Simulation summary

[HSE06] cooperite (PtS), Na_Pt, 1-in-16 replacement: calculated widest gap near the Fermi level = 1.294 eV, calculated gap between filled and empty levels = 0.000 eV [experimental value: undoped PtS (P42/mmc): band gap 1.4 eV (powder, diffuse reflectance)]
[PBEsol] Mg2BiVO6 (space group Cmcm, #63), Cl_O (4-fold site), 1-in-24 replacement (remark: doubtful: the moment doesn't fit the electron count, so bands are partly filled on this k-mesh): calculated widest gap near the Fermi level = 3.046 eV, calculated gap between filled and empty levels = 0.000 eV
[MS0] LiAgAl2Se4 (space group I-4, #82), neutral V_Al (site 2 of 2), simulation box of 32 atoms: calculated widest gap near the Fermi level = 2.033 eV, calculated gap between filled and empty levels = 0.064 eV
[mBJ] chalcopyrite CuGaTe2, As_Ga, doped with 25% arsenic: calculated widest gap near the Fermi level = 0.753 eV, calculated gap between filled and empty levels = 0.753 eV [experimental value: undoped CuGaTe2 (chalcopyrite, I-42d): band gap 1.23 eV]
[HSE06+D3(BJ)] Sb2AsS2 (space group C2/m, #12), Pt_Sb (3-fold site), 1-in-12 replacement: calculated widest gap near the Fermi level = 0.209 eV, calculated gap between filled and empty levels = 0.000 eV
[r2SCAN+D3(BJ)] MgVO2 (space group I41/amd, #141), Mo_V, 1-in-8 replacement: calculated widest gap near the Fermi level = 0.380 eV, calculated gap between filled and empty levels = 0.380 eV
[HSE06] Cu2GeO3 (space group Cc, #9), Si_Ge, doped with 25% silicon: calculated widest gap near the Fermi level = 1.877 eV, calculated gap between filled and empty levels = 1.877 eV
[PBEsol] Y2InAlN4 (space group Pm, #6), Pb_Al, 1-in-4 replacement: calculated widest gap near the Fermi level = 0.701 eV, calculated gap between filled and empty levels = 0.000 eV
[HSE06+D3(BJ)] C3N (space group Cmmm, #65): calculated widest gap near the Fermi level = 0.220 eV, calculated gap between filled and empty levels = 0.220 eV
[HSE06] stannite Cu2HgSnSe4 (space group I-42m, #121), Ta_Sn, 1-in-4 replacement: calculated widest gap near the Fermi level = 0.550 eV, calculated gap between filled and empty levels = 0.000 eV [experimental value: undoped Cu2HgSnSe4 (tetragonal, I-42m): band gap 0.17 eV]
[WC] B3As2Sb (space group I-4m2): calculated widest gap near the Fermi level = 0.761 eV, calculated gap between filled and empty levels = 0.761 eV
[r2SCAN-L] BeSe (space group P4/nmm, #129), P_Se, 1-in-16 replacement: calculated widest gap near the Fermi level = 2.751 eV, calculated gap between filled and empty levels = 0.000 eV [experimental value: undoped BeSe (F-43m): band gap 4.0 eV]
[PBEsol] Cd3Zn13Au2Se12Te6 (space group Cm), middle pair: calculated widest gap near the Fermi level = 0.433 eV, calculated gap between filled and empty levels = 0.000 eV
[LDA] ordered In0.5Al0.5N (space group P3m1, #156), Ge_Al (site 2 of 2), (0001) biaxial strain ε∥ = -0.75% (ordered-cell indexing), 1 of 8 sublattice sites: calculated widest gap near the Fermi level = 0.313 eV, calculated gap between filled and empty levels = 0.000 eV [experimental value: In0.5Al0.5N (alloy, wurtzite, P63mc): optical gap 2.56 eV (film, sputtered on sapphire, degenerate n-type 10^20-10^21 cm-3, Burstein-Moss shifted)]
[HISS] Sr2Ta2O7 (space group C2/m, #12): calculated widest gap near the Fermi level = 6.990 eV, calculated gap between filled and empty levels = 6.990 eV [experimental value: Sr2Ta2O7 (Cmcm): band gap 4.6 eV]
[WC] GaAl7N8 (space group Amm2), neutral Al vacancy (site 3 of 5), 48-atom cell: calculated widest gap near the Fermi level = 3.028 eV, calculated gap between filled and empty levels = 0.000 eV
[evGW0@r2SCAN] Zn3S2Te (space group Imm2), neutral Te-on-S antisite, 30-atom cell: calculated widest gap near the Fermi level = 2.526 eV, calculated gap between filled and empty levels = 2.526 eV
[HSE06] SrAg2Te2 (space group I4/mmm, #139): calculated widest gap near the Fermi level = 1.263 eV, calculated gap between filled and empty levels = 1.263 eV
[LC-ωPBE] SrPdF6 (space group R-3), neutral Pd interstitial, 32-atom cell (remark: doubtful: a hybrid seldom loses a moment, so this one has probably kept a false state from its start): calculated widest gap near the Fermi level = 7.450 eV, calculated gap between filled and empty levels = 7.450 eV, net spin moment of the cell = 0.000 μB, largest spin moment on one atom = 0.758 μB
[HISS] Tl2PdFBr3 (space group Amm2), I substituting for Br (site 1 of 2), 1 in 12 (remark: doubtful): calculated widest gap near the Fermi level = 2.053 eV
[HSE06] ScNiF5 (space group C2/c, #15), neutral F_i, simulation box of 28 atoms (remark: not the ground state; doubtful): calculated widest gap near the Fermi level = 3.576 eV
[HSE06] MgMn2SnO6 (space group R3, #146), Cl_O (site 1 of 2), 1-in-24 replacement: calculated widest gap near the Fermi level = 1.568 eV, calculated gap between filled and empty levels = 1.568 eV, net spin moment of the cell = 33 μB, largest spin moment on one atom = 4.316 μB
[HSE06] stannite-type Cu2HgSiTe4: calculated widest gap near the Fermi level = 0.936 eV, calculated gap between filled and empty levels = 0.936 eV
[DD-RSH-CAM] InAl3P2As2 (space group P-4m2, #115): calculated widest gap near the Fermi level = 2.065 eV, calculated gap between filled and empty levels = 2.065 eV